r2SCAN+U predicts that Sr3MnSn2O9 (P-3m1) has a volume of 12.5 Å³ per atom.
r2SCAN+D3(BJ) gives a two-dimensional crystal of Mg$_{2}$Ga$_{2}$S$_{2}$Se$_{3}$ a computed widest gap near the Fermi level of 1.331 eV and a computed gap between filled and empty levels of 1.331 eV.
r2SCAN gives Sc$_{5}$ZrZn$_{3}$ (P6$_{3}$/mcm, hexagonal) a quadrupole coupling size (Zn) of 1.57 MHz and a highest NQR line (Zn) of 0.467 MHz.
HSE06 gives Cs$_{2}$CeHo$_{2}$Se$_{6}$ (C2/m, monoclinic) (remark: 4f levels left out) a computed least direct gap of 2.10 eV.
r2SCAN gives normal spinel magnesium orthotitanate (Fd$\bar{3}$m, cubic) a formation energy of -3.16 eV per atom. Experimentally, it has a formation enthalpy of -2163.3 kJ/mol (298 K).
PBEsol gives YRhAu$_{2}$ (I4/mmm, tetragonal) a volume of 17.7 Å³ per atom.
r2SCAN predicts that Ce$_{2}$VCdAs$_{2}$O$_{2}$ (P$\bar{4}$m2, tetragonal) has a field gradient Vzz (V) of 1.05 ×10²¹ V/m², a quadrupole coupling size (V) of 1.32 MHz, a highest NQR line (V) of 0.283 MHz, a field gradient Vzz (Cd) of 3.90 ×10²¹ V/m² and a field gradient's asymmetry (Cd) of 0.00.
PBEsol predicts that Lu$_{3}$FeSb (Pm$\bar{3}$m, cubic) (remark: doubtful) has a lowest optical phonon at the zone centre (negative if imaginary) of 48.04 cm⁻¹.
r2SCAN+rVV10 gives C$_{40}$H$_{24}$S$_{2}$ (P$\bar{1}$, triclinic) a volume of 10.0 Å³ per atom. In the lab, C40H24S2 (P-1) shows a volume of 10.57 Å³/atom (200 K, diffraction).
r2SCAN gives Mg$_{2}$RuIrSn$_{4}$ (Amm2, orthorhombic) a reflectance (450 nm) of 46 %, a reflectance (550 nm) of 47 %, a reflectance (633 nm) of 49 % and a reflectance (650 nm) of 50 %.
r2SCAN gives the (0001) surface of Nb5Si3 (P63/mcm) (ending in half a plane of Nb over Nb3Si3) a surface energy of 2.03 J/m².
r2SCAN+rVV10 gives vanadium(III) chloride (VCl$_{3}$) (R$\bar{3}$, rhombohedral) a spin moment of V of 1.72 μB.
r2SCAN predicts that LiGaSeS (Cc) has a formation energy of -1.12 eV per atom.
r2SCAN+rVV10 with HSE06 band edges predicts that Al replacing Si in orthorhombic silicon disulfide has a zero phonon line (electron capture at charge 0) of 2.84 eV, a relaxation energy (electron capture at charge 0) of 0.10 eV, an emission peak if radiative (electron capture at charge 0) of 2.74 eV and an emission width at 300 K (electron capture at charge 0) of 0.17 eV.
HSE06 with spin–orbit coupling gives electrons in Ag2MgGeSe4 (I-4) a highest power factor over relaxation time (with a coefficient of at least 100 microvolt per K, 600 K) of 4.2 ×10¹⁰ W/(m K² s) and a highest power factor over relaxation time (with a coefficient of at least 100 microvolt per K, 900 K) of 9.6 ×10¹⁰ W/(m K² s).
r2SCAN predicts that Mg$_{2}$ScS$_{3}$ (P$\bar{3}$m1, trigonal) has a states at the Fermi level of 0.26 per eV per atom.